Computed values

- tetragonal Al3P2As (space group #115), under 4 GPa: hybrid DFT (HSE06) theoretical min. direct gap 2.042 eV
- monoclinic BiPO4 (space group #11), n-type carriers: HSE06 + SOC Seebeck coefficient at 600 K and a carrier concentration of 1e+18 cm⁻³ -756 μV/K, Seebeck coefficient at 600 K and a carrier concentration of 1e+19 cm⁻³ -558 μV/K, Seebeck coefficient at 600 K and a carrier concentration of 1e+20 cm⁻³ -361 μV/K, Seebeck coefficient at 600 K and a carrier concentration of 1e+21 cm⁻³ -172 μV/K
- orthorhombic VP2O7 (space group #43): hybrid DFT (HSE06) theoretical minimum direct band gap 4.25 eV
- tetragonal Sr2SiGeO6 (space group #123), 1/1 superlattice: DFT-PBEsol formation enthalpy -2.63 eV atom⁻¹
- rhombohedral Sb2TeSe2 (space group #166), selenium vacancy, optimal growth conditions for forming the defect: r²SCAN+rVV10 with HSE06 band edges (remark: further charges may be stable) formation energy with the Fermi level at midgap 0.84 eV
- monoclinic AgHg2InSe4 (space group #8): r²SCAN+rVV10 net spin moment 0.00 Bohr magnetons per atom
- monoclinic NaBa2Cu3S5 (space group #12): r²SCAN + SOC spin splitting ΔE_VB 0.00 meV, k-linear spin-splitting coefficient of the valence band 0.00 eV Å, spin splitting of the conduction band 0.00 meV, SOC-induced spin-splitting parameter α (conduction band) 0.00 eV Å
- rhombohedral Sc4PdAgGa2 (space group #166): DFT (r2SCAN) stiffness coefficient c11 153 GPa, stiffness coefficient c12 74.5 GPa, stiffness coefficient c13 57.7 GPa, stiffness coefficient c33 172 GPa, stiffness coefficient c44 28.5 GPa, stiffness coefficient c14 -18.4 GPa
- CsKPtP2 (space group Cmcm): r²SCAN + SOC spin splitting ΔE_VB 0.00 meV, k-linear spin-splitting coefficient of the valence band 0.00 eV Å, spin splitting of the conduction band 0.00 meV, SOC-induced spin-splitting parameter α (conduction band) 0.00 eV Å
- cubic Sc2RuCu (space group #225): DFT (LDA) DOS within ~0.2 eV of E_F 0.566 states/eV per atom, ⟨v_F⟩ 5.282 10⁵ m/s
- La2Rh2Ir3B4 (space group Fmmm): DFT (r2SCAN) lanthanum electric field gradient (V_zz) 21.2 ×10²¹ V/m², quadrupole asymmetry parameter for lanthanum 0.87, La quadrupolar coupling constant C_Q (absolute value) 106 MHz, highest nuclear quadrupole resonance frequency of lanthanum 20.8 MHz, rhodium electric field gradient (V_zz) 5.22 ×10²¹ V/m²
- orthorhombic ZnGa3Al4 (space group #44): vdW-DF2 (remark: doubtful: it includes the strain energy of another functional's geometry) formation enthalpy 0.17 eV atom⁻¹
- CaGeF6 (space group Fm-3m): DD-r²SCANH theoretical min. direct gap 13.50 eV
- monoclinic Cs2Ac2SeS3 (space group #6), +1.6% uniaxial deformation along [100], cell otherwise fixed: hybrid DFT (HSE06) theoretical bandgap energy 3.40 eV
- orthorhombic CsGdSiS4 (space group #19): r²SCAN+rVV10 high-frequency edge of the phonon DOS 584 cm-1, zone-center wavenumber ν_LO of the highest longitudinal mode 583 cm-1, average phonon frequency 218 cm-1, Θ_D from the first moment of the phonon DOS 419 K, largest gap in the vibrational density of states (VDOS) 97 cm-1, vibrational energy at 0 K 40.6 meV per atom
- Ag2HF3 (space group P-1): DFT (r2SCAN) average Bader volume of Ag 17.8 Å^3, average Bader volume of H 0.8 Å^3, average Bader volume of F 13.1 Å^3
- tetragonal Al3BN2P2 (space group #115): DFT (LDA) theoretical bandgap energy 0.20 eV
- CaLu2O4 (space group Pnma): an estimate of Ce³⁺'s light (PBEsol ΔSCF and a learned potential's force constants) predicted Stokes shift ΔS of the Ce³⁺ activator 0.44 eV, estimated FWHM of each of the two Ce³⁺ emission bands at 300 K 261 meV
- monoclinic Ba2Bi2S5 (space group #12), 300 K: r²SCAN+rVV10 phonon thermal conductivity along the a axis 1.1 W/m-K, lattice thermal conductivity κ_l in the b direction 1.4 W/m-K, κ_L,c 1.1 W/m-K
- trigonal CsAu3S2 (space group #164): r²SCAN+rVV10 volume 27.8 Å3/atom [experiment: volume = 28.11 Å³/atom (diffraction)]
- triclinic C15H9NO4 (space group #2): r²SCAN+rVV10 mean Bader charge on carbon atoms 0.14 e, mean Bader charge on hydrogen atoms 0.10 e, mean Bader charge on oxygen atoms -0.84 e, mean Bader charge on nitrogen atoms 0.35 e
- Ba3Zn4Al2 (space group C2/m): DFT (r2SCAN) average Bader volume of Ba 31.8 Å^3, average Bader volume of Zn 27.4 Å^3, average Bader volume of Al 23.8 Å^3
- hexagonal RbBeSb (space group #187): hybrid DFT (HSE06) (remark: without LO-TO splitting) highest phonon wavenumber at q = 0 (without LO–TO splitting) 499 cm-1
- hexagonal Pd6In2Te (space group #189): DFT (r2SCAN) (remark: metallic, and in good metals electrons carry most of the heat) ratio of bulk to shear moduli (K/G) 4.30, longitudinal sound velocity 3.97 km/s, transverse wave speed c_T 1.67 km/s, average elastic wave velocity v_m 1.89 km/s, Debye temperature T_D 218 K, lower limit of lattice thermal conductivity 0.61 W/m-K
- rhombohedral Zn2Sc2S5 (space group #166): r²SCAN+rVV10 net spin moment 0.00 Bohr magnetons per atom
- monoclinic LaSbO4 (space group #14), lanthanum interstitial: hybrid DFT (HSE06) (remark: further charges may be stable) (3+/+) transition level above the valence band 3.57 eV, (3+/+) transition level below the conduction band 1.39 eV
- cubic La2ZnGa (space group #225): DFT (r2SCAN) L* value 83, a* -4, b* 0.00, C*_ab 4
- Y2Si2O7 (space group Pnma): r²SCAN + SOC spin splitting ΔE_VB 0.00 meV, k-linear spin-splitting coefficient of the valence band 0.00 eV Å, spin splitting of the conduction band 0.00 meV, SOC-induced spin-splitting parameter α (conduction band) 0.00 eV Å
- orthorhombic ordered GaAl2O5 (space group #58): DFT (r2SCAN) volume 12.0 Å3/atom
- trigonal SnHgS2 (space group #156): DFT (r2SCAN) theoretical bandgap energy 0.37 eV
- C6H8N2O (space group P21/c): r²SCAN+rVV10 N 2p PDOS per atom integrated over occupied states 3.4, occupied N 2p band center relative to the valence band maximum -5.04 eV
- trigonal Ca2PdAl6 (space group #164): DFT (r2SCAN) mean Bader charge on calcium atoms 1.31 e, mean Bader charge on palladium atoms -2.59 e, mean Bader charge on aluminum atoms -0.01 e